| Crystal | Space group | Case | observed | Theory | Mean atomic volume [Å3/atom] |
|---|---|---|---|---|---|
| ScGaAl2N4 | Cmmm, no. 65 | - | - | PET-OMat-S (machine-learned potential) | 10 |
| Ba8RhP3I4 | R-3m | - | - | r2SCAN+rVV10 | 39 |
| ZrTiVO6 | Pna21, no. 33 | - | - | r2SCAN+U | 10 |
| SrScZrN3 | P4/nmm | - | - | DFT (r2SCAN) | 14 |
| K4H2ClBr | P2/m, no. 10 | under biaxial strain of -3% in the (001) plane | - | DFT (r2SCAN) | 27 |
| YNiInSi2 | I-4m2, no. 119 | - | - | MACE-MPA-0 (machine-learned potential) | 18 |
| SrO2 | I4/mmm, no. 139 | P = 9 GPa | SrO2 (I4/mmm) at ambient pressure: volume = 13.76 Å³/atom (diffraction) | hybrid DFT (HSE06) | 13 |
| B5N4P | I-4m2, no. 119 | - | - | DFT (r2SCAN) | 7 |